First-principles data

Q: What does self-consistent phonons (a learned potential corrected by r2SCAN, on DFT's structure as the potential relaxed it when warm) give for Pb2OF2 in P4_2/nmc, No. 137?
A: The volume at 300 K from SCPH with an r2SCAN-corrected machine-learned potential is 19.68 A^3/atom and the SCPH anharmonicity parameter σ at T = 300 K with an interatomic potential corrected to the r2SCAN level is 0.34.
When Pb2OF2 (P42/nmc) is measured, the volume is 19.02 Å³/atom (diffraction).